## Ba2SrMn2O8 [R-3m], +1.5% biaxial strain in the (0001) plane, other dimensions held
HSE results
remark: without LO-TO splitting
highest optical phonon frequency at Γ: 888 cm⁻¹

## CaCuO3Sr [Imm2]
r2SCAN+U results
shear modulus G: 64 GPa
Young's modulus E: 163 GPa

## Au2Cs3I7 [I4/mmm]
r2SCAN+rVV10 results
ε_2^inter(3 eV): 1.8
ε_2^inter(5 eV): 1.8

## TlScTe2 [R-3m]
r2SCAN+rVV10 shifted to the HSE06 gap results
RI at 589 nm (polarization ⊥ c): 4.18
n (E ∥ c, λ = 589 nm): 3.89

## bcc Nb (110)/orthorhombic YAlO3 (001)
r2SCAN+rVV10 results
closest atomic contact across the interface: 2.04 angstrom
dipole potential step across the interface: 1.79 eV

## BaIn2Te4 [Cccm], holes
r2SCAN+SOC results
remark: The undoped crystal's own electrons and holes change the coefficient by 10 μV/K or more up to 10¹⁸ per cm³ at 900 K, and the second set's often at heavier doping and lower temperature too. Those values hang on the gap, and on giving electrons and holes the same relaxation time. r2SCAN usually makes a gap too narrow. HSE06 gives these bands a gap of 1.40 eV
peak thermoelectric power factor per relaxation time at 300 K: 8.1 ×10¹⁰ W/(m K² s)
peak thermoelectric power factor per relaxation time at 600 K: 19 ×10¹⁰ W/(m K² s)
peak thermoelectric power factor per relaxation time at 900 K: 28 ×10¹⁰ W/(m K² s)

## CaAs2Se4 [P21/c]
r²SCAN results
ρ_calc: 4.30 g/cm³
energy above the convex hull of competing phases: 34 meV per atom
crystal binding energy relative to isolated atoms: 3.29 eV atom⁻¹

## B2Ca2O7Si [P-421m], N substitutional on O (N_O), 8f site at (0.08, 0.18, 0.81)
r2SCAN with HSE06 band edges results
full width at half maximum of the emission band at 300 K for electron capture at charge 0: 0.86 eV

## disodium sulfate-V
r²SCAN results
remark: without LO-TO splitting
highest optical phonon frequency at Γ: 1150 cm⁻¹
observed: highest zone-centre phonon = 1154 cm⁻¹ (thenardite, Raman spectroscopy)

## Hf2Nd2O5S2 [I4/mmm]
r²SCAN results
ab-plane hole mass: 0.47 m_0

## Au4MgZr [C2/m]
r²SCAN results
absolute value of eQV_zz/h at the zirconium nucleus: 13.9 MHz
highest ν_NQR(Zr): 3.92 MHz

## germanium(II) telluride [Pmmn]
r²SCAN results
r2SCAN band gap without spin-orbit coupling: 0.23 eV
observed: GeTe (amorphous): optical gap = 0.5 eV (300 K, photon energy where absorption coefficient is 100 cm-1, optical absorption)

## Cr6C3N [C2/m]
r²SCAN results
Fermi-level DOS projected onto Cr 3d orbitals (per eV per Cr atom): 0.71
Fermi-level DOS projected onto C 2p orbitals (per eV per C atom): 0.14
Fermi-level DOS projected onto N 2p orbitals (per eV per N atom): 0.098

## Se4Y3 [I4/mmm]
r2SCAN+rVV10 results
plasma frequency ω_p: 3.54 eV
root-mean-square Fermi velocity: 7.19 ×10⁵ m/s
bulk resistivity × electron mean free path: 28.5 ×10⁻¹⁶ Ω m²
lowest Drude plasma frequency: 2.96 eV
largest principal plasma frequency: 3.80 eV
resistivity–mean free path product along the best axis: 25.7 ×10⁻¹⁶ Ω m²

## C8Si4TaZr3 [P1]
r²SCAN results
average bond length from Zr to its 5 closest atoms: 2.264 angstrom

## N2ScY [R-3m], holes
HSE06+SOC results
largest ratio of power factor to scattering time at 300 K with a thermopower of at least 100 μV/K in magnitude: 9.8 ×10¹⁰ W/(m K² s)

## O7PbTi3 [P21/m], H interstitial (H_i), growth conditions giving the lowest defect formation energy
r2SCAN with HSE06 band edges results
remark: further charges may be stable
energy of defect formation with the Fermi level at the gap centre: 0.41 eV

## brannerite-type MgV2O6 [C2/m], electrons
r2SCAN+SOC results
peak thermoelectric power factor per relaxation time at 300 K: 25 ×10¹⁰ W/(m K² s)
peak thermoelectric power factor per relaxation time at 600 K: 42 ×10¹⁰ W/(m K² s)
peak thermoelectric power factor per relaxation time at 900 K: 48 ×10¹⁰ W/(m K² s)

## CoO6PbRu [P312], under 8 GPa
HSE results
remark: doubtful
calculated energy gap: 1.17 eV

## AlTi2W [Fm-3m]
r²SCAN results
R at λ = 450 nm: 53 %
R at λ = 550 nm: 55 %
R at λ = 633 nm: 57 %
R at λ = 650 nm: 58 %

## K2O4PTl [Imm2], (001)-plane biaxial strain: -0.75%
HSE results
V/N: 17.5 Å³/atom

## Bi2Se4Sn [R-3m]
r2SCAN+SOC results
remark: The undoped crystal's own electrons and holes change the coefficient by 10 μV/K or more up to 10¹⁹ per cm³ at 300 K, up to 10²⁰ at 600 K and up to 10²⁰ at 900 K, and the second set's often at heavier doping and lower temperature too. Those values hang on the gap, and on giving electrons and holes the same relaxation time. r2SCAN usually makes a gap too narrow. HSE06 gives these bands a gap of 0.20 eV
Seebeck coefficient α at 600 K without doping: 53 μV/K
Seebeck coefficient α at 900 K without doping: 56 μV/K

## YAuCuSi2, (100) film, about 10 Å thick, with Cd for the outermost Au
HSE results
N(E) within ~0.2 eV of E_F: 0.378 states/eV per atom

## Pb3SSeSn3Te4 [Pm], superlattice with a 1 + 1 repeat
PET-OMat-S (machine-learned potential) results
bulk modulus: 32 GPa